Reported measurements

Np2C3 (Pu2C3 type, I-43d, Z = 8) | experimental | unit cell volume 532 Å³
PuNi2 (MgCu2 type, Fd-3m, 24 atoms per cell) | experimental | unit cell volume 364 Å³
LuRhIn (Pnma, Z = 4, X-ray diffraction) | experimental | unit cell volume 242 Å³
H5C6NCl2O (Pnma, Z = 4, 173 K, diffraction) | experimental | unit cell volume 756 Å³
Tl3Fe2S4 (Pnma, 36 atoms per cell, diffraction) | experimental | unit cell volume 882 Å³
LuN (B1, Fm-3m, Z = 4) | experimental | unit cell volume 106 Å³
C8H4FNO (P21/c, Z = 4, 100 K, diffraction) | experimental | unit cell volume 609 Å³
C8H10N2O3 (Cc, 92 atoms per cell, 223 K, diffraction) | experimental | unit cell volume 936 Å³